{"compound": "Zr3FeGa3", "space_group": "C2/m", "method": "DFT (r2SCAN)", "nearest neighbours (Fe–Ga) [Å]": 2.39, "nearest neighbours (Ga–Ga) [Å]": 2.49, "nearest neighbours (Zr–Ga) [Å]": 2.77}
{"compound": "CuMg3Sr", "space_group": "No. 11", "method": "DFT (r2SCAN)", "plasma frequency [eV]": 4.28, "rms Fermi velocity [×10⁵ m/s]": 5.83, "resistivity times mean free path [×10⁻¹⁶ Ω m²]": 17.3, "lowest plasma frequency [eV]": 3.90, "highest plasma frequency [eV]": 4.88, "resistivity times mean free path along best axis [×10⁻¹⁶ Ω m²]": 14.1}
{"compound": "tetragonal CoGa3(001)/cubic zinc telluride (100)", "method": "r2SCAN+rVV10", "remark": "this method failed a lab check: work of separation", "work of separation [J/m²]": 1.71}
{"compound": "TiHgCl3", "space_group": "No. 2", "method": "r2SCAN+U+rVV10", "energy above hull [meV/atom]": 85, "density [g/cm³]": 4.09, "formation energy with spin-orbit coupling [eV/atom]": -1.416}
{"compound": "B2 barium monoselenide", "system": "compare: structure", "method": "DFT-LDA", "volume in LDA [Å³ per atom]": 28.96, "formation energy in LDA [eV per atom]": -1.968, "lab value": "BaSe (Fm-3m): volume = 35.94 Å³/atom (diffraction), formation enthalpy = -89 kcal/mol (298.15 K)"}
{"compound": "Ra5SiI5", "space_group": "No. 12", "method": "r2SCAN+rVV10", "volume [Å³/atom]": 49.8}
{"compound": "NdNaSeS", "space_group": "No. 160", "method": "r2SCAN+rVV10", "hole mass (in the ab plane) [m_e]": 1.0, "hole mass (along c) [m_e]": 1.9}
{"compound": "PtBa", "space_group": "No. 194", "method": "HSE06 with spin-orbit coupling", "band gap by HSE06 with spin-orbit coupling [eV]": 0.00, "inversion energy by HSE06 (negative if inverted) [eV]": -1.14, "topological band gap by HSE06 [eV]": 0.00}
{"compound": "IrIn2O5", "space_group": "No. 12", "method": "DFT (r2SCAN)", "density [g/cm³]": 8.57, "energy above competing phases [meV/atom]": 92, "cohesive energy [eV/atom]": 4.69, "states at Fermi level [per eV per atom]": 0.18}
{"compound": "Bi4Sc2Ba3", "space_group": "No. 12", "system": "temperature: 300 K", "method": "r2SCAN+rVV10", "median speed (heat carriers along the best direction) [km/s]": 0.91, "median lifetime (heat carriers along the best direction) [ps]": 10}
{"compound": "Sn2Pd4ScY", "space_group": "No. 166", "method": "DFT (r2SCAN)", "interband ε2 (0.5 eV)": 48, "interband ε2 (0.75 eV)": 30, "interband ε2 (1 eV)": 20, "interband ε2 (1.25 eV)": 26, "interband ε2 (1.5 eV)": 19, "interband ε2 (2 eV)": 11}
{"compound": "BiTaNa2O6", "space_group": "No. 146", "system": "(0001)-plane biaxial strain: -1.6%", "method": "PET-OMat-S (machine-learned potential)", "volume [Å³/atom]": 12.7}
{"compound": "In7N2PAs4", "space_group": "No. 44", "system": "at 1.5 gigapascals", "method": "DFT (r2SCAN)", "longest distance from As to its first shell of neighbours [Å]": 2.589, "change in volume [%]": -1.934}
{"compound": "Co4Ni", "space_group": "I4/m", "method": "PET-OMat-S (machine-learned potential)", "remark": "without LO-TO splitting", "top optical phonon [cm-1]": 244}
{"compound": "Al2Co2Si", "space_group": "No. 164", "method": "RPA@PBEsol", "remark": "doubtful: it includes the strain energy of another functional's geometry", "energy of formation [eV/atom]": -0.43}
{"compound": "NpEr2Cs2Se6", "space_group": "No. 12", "method": "r2SCAN+rVV10", "volume [Å³/atom]": 33.9}
{"compound": "FeP2O7", "space_group": "No. 11", "method": "r2SCAN+U", "site moments (Fe) [μB]": 4.09}
{"compound": "Pt2Rh5Ru", "space_group": "No. 139", "method": "DFT (r2SCAN)", "field gradient Vzz (Ru) [×10²¹ V/m²]": -1.24, "field gradient's asymmetry (Ru)": 0.00, "quadrupole coupling size (Ru) [MHz]": 13.8, "highest NQR line (Ru) [MHz]": 4.14}
{"compound": "4Hb-tantalum disulphide", "method": "r2SCAN+rVV10", "states at the Fermi level [per eV per atom]": 0.41}
{"compound": "tungstia", "space_group": "No. 14", "system": "under +2.4% shear between [001] and [010]", "method": "DFT (PBEsol)", "lowest optical phonon at the zone centre (negative if imaginary) [cm⁻¹]": 40.24}
{"compound": "Al2CuCa2", "space_group": "No. 71", "method": "DFT (r2SCAN)", "states at the Fermi level [per eV per atom]": 0.44}
{"compound": "Al4Ga3CuSr2", "space_group": "No. 115", "method": "DFT (r2SCAN)", "absorption of a small sphere in water (400 to 700 nm) [μm²/μm³]": 10, "absorption of a small sphere in water (700 to 1350 nm) [μm²/μm³]": 6.0}
{"compound": "K2BiWO4(PO4)", "space_group": "Ibca", "method": "DFT (r2SCAN)", "energy of formation [eV/atom]": -2.26}
{"compound": "antifluorite Mg2Sn", "space_group": "Fm-3m", "method": "DFT (r2SCAN)", "bulk modulus [GPa]": 46, "lab value": "bulk modulus = 41.3 GPa (single crystal, from measured single-crystal elastic constants)"}